At the r2SCAN+rVV10 level, Cs6RbSiAs7S15 [P1] shows a volume of 31.2 Å³/atom. As measured, BPO4 (I-4) at ambient pressure has a volume of 10.38 Å³/atom (diffraction). According to PET-OMAD-S (machine-learned potential), cristobalite-type BPO4 [I-4] (at 12 GPa) has a volume of 9.0 Å³/atom. According to r²SCAN, Ti3Si [Pmmn] has a volume of 15.5 Å³/atom. Measurements on TiCl4 (P21/c) find a volume of 29.62 Å³/atom (150 K, diffraction). At the SCAN level, TiCl4 [P2_1/c] shows a volume of 31.0 Å³/atom. At the r²SCAN level, TaRh2B4 [Immm] shows a volume of 9.5 Å³/atom. According to GGA-PBEsol, Ta2TiCo9 [P-3m1] (+1.5% biaxial strain in the (0001) plane) has a volume of 11.6 Å³/atom. At the PET-OMat-S (machine-learned potential) level, Fe14CoGa [Cmmm] shows a volume of 11.6 Å³/atom. According to r2SCAN+SOC, Mo5Ir [Cmmm] has a volume of 15.5 Å³/atom. According to optPBE-vdW, Mg2Y3 [P4/mmm] (at a pressure of 4.5 GPa) has a volume of 25.9 Å³/atom. According to LDA, ordered Ta1.5Nb0.5W [Cmm2] has a volume of 16.5 Å³/atom. At the r²SCAN level, YMg2Ga4 [C2/c] shows a volume of 20.0 Å³/atom. According to r2SCAN+rVV10, RbLa2CuSe3S [Cmcm] has a volume of 28.3 Å³/atom. At the HSE level, SrMgCu2Zn2 [P-3m1] shows a volume of 20.2 Å³/atom. According to GGA-PBEsol, Na2MgZrTe4 [P2/m] has a volume of 28.2 Å³/atom. According to r2SCAN+rVV10, Bi17Te2 [R-3m] has a volume of 35.2 Å³/atom. At the HSE level, ZrNb2CN2 [I4/mmm] shows a volume of 11.2 Å³/atom. According to r²SCAN, Fr3RhH6 [Fm-3m] has a volume of 20.1 Å³/atom. According to r²SCAN, CrMn3Rh12 [P4/mmm] has a volume of 13.7 Å³/atom. According to PET-OMAD-S (machine-learned potential), Y4Pt4GaSn [P4/mnc] has a volume of 20.9 Å³/atom. According to r²SCAN, NaTiHg [P2_1/m] has a volume of 22.8 Å³/atom. According to r2SCAN+rVV10, ordered ZnSe0.375S0.625 [I-43m] has a volume of 20.4 Å³/atom. At the HSE level, CaTi2S5 [C2] shows a volume of 21.5 Å³/atom. According to r2SCAN+D3(BJ), GeAlSbSe [P3m1] has a volume of 27.5 Å³/atom. According to r²SCAN, PdPt5Cu6 [P2/m] has a volume of 13.4 Å³/atom. At the r²SCAN level, HfTi6Sn4 [R-3m] shows a volume of 19.4 Å³/atom. At the r2SCAN+D3(BJ) level, C10H6Br2N4 [P-1] shows a volume of 12.2 Å³/atom. According to GAM, Sr2ZnO2ClBr [I4mm] has a volume of 20.6 Å³/atom. According to GGA-PBEsol, Sc3Tl2InTe6 [C2/m] has a volume of 29.8 Å³/atom. According to r²SCAN, In7Ge3 [I4/mmm] has a volume of 25.4 Å³/atom. According to r²SCAN, TbZn12 [I4/mmm] has a volume of 15.1 Å³/atom. In experiments on AgSbS2 (C2/c), the volume is 23.17 Å³/atom (diffraction). At the GGA-PBEsol level, AgSbS2 [Pnma] shows a volume of 22.7 Å³/atom. According to GFN1-xTB (tight binding), Mo3SSe5 [P3m1] (remark: doubtful: it relaxed to a cell whose proportions differ from the given one's by over 8%) has a volume of 19.9 Å³/atom.